DFT (PBEsol) run on SrAgGa (Imm2) finished: average DOS within approximately ±0.2 eV of the Fermi level = 0.483 states/eV per atom, polycrystalline shear modulus in the Voigt-Reuss-Hill approximation = 24.29 GPa, E_Hill = 62.90 GPa, isotropically averaged Drude plasma energy = 3.479 eV, ⟨ρλ⟩ (orientational average) = 22.04 10⁻¹⁶ Ω m², Hill-averaged Poisson ratio = 0.295
BEEF-vdW run on Mg₃Ni₂In₂ (0001) surface (R3̄m), 13.9 Å thick film finished: average DOS within approximately ±0.2 eV of the Fermi level = 0.407 states/eV per atom
hybrid DFT (HSE06) run on AgCu₈ (I4/mmm) (remark: doubtful: the k-mesh, or the interpolation on it, may be too coarse) finished: average DOS within approximately ±0.2 eV of the Fermi level = 0.229 states/eV per atom
hybrid DFT (HSE06) run on Mg₄CeNdSi₄ (I4/mmm) finished: average DOS within approximately ±0.2 eV of the Fermi level = 0.254 states/eV per atom, degree of spin polarisation around E_F = 3.62 %, largest single-site spin moment (m_max) = 3.053 μ_B
N12-SX run on TiV₃ (P4/mmm) finished: average DOS within approximately ±0.2 eV of the Fermi level = 1.221 states/eV per atom, avg. Fermi velocity v_F = 4.931 10⁵ m/s
DFT-LDA run on Ge2Sn3C3 (Pm), +0.75% uniaxial strain along [100] finished: average DOS within approximately ±0.2 eV of the Fermi level = 0.055 states/eV per atom
vdW-DF3-opt1 run on Zn5Ge (C2/m), on the lattice of Pd5Ge finished: average DOS within approximately ±0.2 eV of the Fermi level = 0.313 states/eV per atom
r²SCAN+SOC run on Sc₈Ta (I4/mmm) finished: average DOS within approximately ±0.2 eV of the Fermi level = 1.384 states/eV per atom
DFT (r2SCAN) run on NbWMo₂ (F4̄3m) finished: average DOS within approximately ±0.2 eV of the Fermi level = 0.455 states/eV per atom, avg. Fermi velocity v_F = 7.620 10⁵ m/s, isotropically averaged Drude plasma energy = 7.458 eV, ⟨ρλ⟩ (orientational average) = 7.609 10⁻¹⁶ Ω m²
LAK run on Ag (Fm-3m), +3% biaxial strain in the (111) plane, other dimensions held finished: average DOS within approximately ±0.2 eV of the Fermi level = 0.281 states/eV per atom, avg. Fermi velocity v_F = 14.42 10⁵ m/s, isotropically averaged Drude plasma energy = 8.762 eV, bare in-plane plasma frequency ω_p,ab = 8.746 eV, Drude plasma energy ħω_p along the c axis = 8.794 eV, ⟨ρλ⟩ (orientational average) = 9.443 10⁻¹⁶ Ω m²; vs expt.: unstrained Ag (Fm-3m): plasma energy = 9.2 eV (Drude fit with constant interband permittivity), plasma energy = 9.17 eV (Drude fit to measured dielectric function)
DFT (PBEsol) run on MnNi₆Hg (P6̄m2), constrained to the MnNi₆Zn lattice finished: average DOS within approximately ±0.2 eV of the Fermi level = 1.133 states/eV per atom, degree of spin polarisation around E_F = -34.15 %, largest single-site spin moment (m_max) = 3.087 μ_B
DFT (r2SCAN) run on Ba₅Sr₂ (R3̄m) finished: average DOS within approximately ±0.2 eV of the Fermi level = 1.287 states/eV per atom
OFR2 run on Ta₃Ti₂W₃ (Immm) finished: average DOS within approximately ±0.2 eV of the Fermi level = 1.057 states/eV per atom
DFT-LDA run on Sr₂ScRuO₆ (Fm3̄m) (remark: not the ground state) finished: average DOS within approximately ±0.2 eV of the Fermi level = 0.506 states/eV per atom, degree of spin polarisation around E_F = 10.74 %, largest single-site spin moment (m_max) = 0.874 μ_B; vs expt.: Sr2ScRuO6 (P21/c): ordered moment = 1.97 μB (for Ru, 3 K, neutron powder diffraction)
rSCAN run on SnGe₅ (Imm2), +3% (010) biaxial strain finished: average DOS within approximately ±0.2 eV of the Fermi level = 0.034 states/eV per atom
rMS-RPBEl run on Ta₂Ti₅ (I4/mmm) finished: average DOS within approximately ±0.2 eV of the Fermi level = 1.961 states/eV per atom
HISS run on MgSc3In2 (P-3m1), (10-10) surface, 4.3 Å film finished: average DOS within approximately ±0.2 eV of the Fermi level = 0.721 states/eV per atom
rev-vdW-DF2 run on SbOBr2I (C2/m) finished: average DOS within approximately ±0.2 eV of the Fermi level = 0.359 states/eV per atom
HSE03 run on tetragonal Heusler FeRh₂Sn (1 0 0) surface, 8.2 Å thick film finished: average DOS within approximately ±0.2 eV of the Fermi level = 0.453 states/eV per atom, largest single-site spin moment (m_max) = 3.665 μ_B
hybrid DFT (HSE06) run on MnNi₂Co₃ (C2/m) finished: average DOS within approximately ±0.2 eV of the Fermi level = 0.276 states/eV per atom, degree of spin polarisation around E_F = -23.08 %, largest single-site spin moment (m_max) = 3.727 μ_B
DFT (r2SCAN) run on Zr₄WC₄ (I4/m) finished: average DOS within approximately ±0.2 eV of the Fermi level = 0.388 states/eV per atom, polycrystalline shear modulus in the Voigt-Reuss-Hill approximation = 144.9 GPa, E_Hill = 353.7 GPa, elastic constant C11 = 442.1 GPa, elastic constant C12 = 105.0 GPa, elastic constant C13 = 100.5 GPa
WC run on Mn₂GaB₆ (R3̄m), constrained to the Al₂GaB₆ lattice finished: average DOS within approximately ±0.2 eV of the Fermi level = 0.417 states/eV per atom, degree of spin polarisation around E_F = 62.32 %, largest single-site spin moment (m_max) = 2.622 μ_B
OFR2 run on ZrNiAuAl (P-6m2) finished: average DOS within approximately ±0.2 eV of the Fermi level = 0.479 states/eV per atom
hybrid DFT (HSE06) run on Ru₂Co₂NiAl₅, thin (112̄0)-oriented layer, around 8 Å in thickness, indices relative to the ordered structure's axes, outermost Al exchanged for Si finished: average DOS within approximately ±0.2 eV of the Fermi level = 0.237 states/eV per atom, degree of spin polarisation around E_F = 18.57 %